Computed values

At the LDA level, carbon dioxide phase III shows a mean atomic volume of 12.2 A^3/atom. In the lab, CO2 (Pa-3) shows a volume of 14.82 Å³/atom (150 K, diffraction).
At the r2SCAN+rVV10 level, rhombohedral yttrium(III) sulfide [R-3c, rhombohedral] shows a mean atomic volume of 25.2 A^3/atom. In experiments on Y2S3 (P21/m), the volume is 23.57 Å³/atom (293 K, diffraction).